With optPBE-vdW, we obtain for tetragonal NiCu6Zn [P4/mmm] ((001)-plane biaxial strain: -1.5%) a volume of 12.1 A^3/atom.
Calculations on Ba2TiNbO6 [Fm-3m] (at 2 GPa) with r2SCAN yield a volume of 13.1 A^3/atom.
Calculations on orthorhombic mercuric oxide with r2SCAN+D4 yield a volume of 16.4 A^3/atom. Experimentally, HgO (Pnma) has a volume of 16.07 Å³/atom (diffraction).
Calculations on trigonal Pb4Hg4S7Se [P3m1] with PBEsol yield a volume of 30.0 A^3/atom.
With r2SCAN, we obtain for NbMn2NiAs2 [Pmc21] a volume of 14.5 A^3/atom.
With r2SCAN, we obtain for monoclinic LiTl(SeO4)2 [C2/m] a volume of 13.3 A^3/atom.
With r2SCAN, we obtain for Nb2Rh5Ga [Pbam] a volume of 14.6 A^3/atom.
With r2SCAN, we obtain for orthorhombic TlSrMg3V3O12 [Imma] a volume of 13.0 A^3/atom.